First-principles data

* ZrNi2Si2 [I4/mmm]: GGA-PBEsol a 3.730 Å, unit cell dimension c 9.636 Å [measured: a = 3.75, c = 9.68 Å (diffraction)]
* Hf2B3 [Cmcm, orthorhombic]: r2SCAN+rVV10 average volume per atom 11.0 Å³/atom
* 36H-SiC [P3m1, trigonal], +4.5% uniaxial strain along [0001]: GFN1-xTB (tight binding) electron effective mass m* 0.77 m0 [measured: unstrained SiC (phase not stated): electron mass 0.6 m_e]
* LaSc(PO4)2 [P-3m1, trigonal]: r²SCAN mh* (ab plane) 1.5 m0, effective hole mass along the crystallographic c axis 35 m0
* Ga2AlSb3 [I-4m2, tetragonal]: r2SCAN+SOC (remark: The undoped crystal's own electrons and holes change the coefficient by 10 μV/K or more up to 10¹⁹ per cm³ at 900 K, and the second set's often at heavier doping and lower temperature too. Those values hang on the gap, and on giving electrons and holes the same relaxation time. r2SCAN usually makes a gap too narrow. HSE06 gives these bands a gap of 0.96 eV) intrinsic carrier concentration ni at T = 600 K 3.2e+16 cm⁻³, intrinsic carrier concentration ni at T = 900 K 6.6e+17 cm⁻³
* a-Al0.6B0.4O1.09N0.27/4H-SiC interface: r2SCAN with hybrid band edges (remark: a learned potential made the glass; this method failed a lab check: barrier for electrons) conduction band offset of Al0.6B0.4O1.09N0.27 with respect to 4H-SiC 1.659 eV
* m = 4 monophosphate tungsten bronze W2O4(PO4): r2SCAN+U volume-normalized absorption cross section of a small nanosphere in water (400–700 nm) 9.5 μm²/μm³, volume-normalized absorption cross section of a small nanosphere in water (700–1350 nm) 19 μm²/μm³
* WMo5 [Cmmm, orthorhombic]: r²SCAN unscreened Drude plasma energy 7.82 eV, smallest principal Drude plasma energy ħω_p 7.64 eV, lowest volume plasmon energy Ep 11.08 eV, percentage of solar radiation absorbed by an opaque slab 34 %, fraction of daylight transmitted by a 10-nm-thick film 14 %, spectral width of the hyperbolic regime 0.00 eV
* PtAlGe [F-43m, cubic]: GGA-PBEsol density 9.44 g cm⁻³, E_compound − E_competing phases 35 meV per atom, electronic density of states at the Fermi level N(EF) 0.34 per eV per atom
* Mn2GeSe4 [I-4]: r2SCAN+rVV10 mh* (ab plane) 0.74 m0, effective hole mass along the crystallographic c axis 3.0 m0
* GdY7O12 [I212121, orthorhombic]: r²SCAN mean Bader atomic volume of gadolinium 15.2 Å3, mean Bader atomic volume of yttrium 13.0 Å3, mean Bader atomic volume of oxygen 16.2 Å3
* PtBi3 [P21/m]: r2SCAN+rVV10 ΔHf -0.10 eV atom⁻¹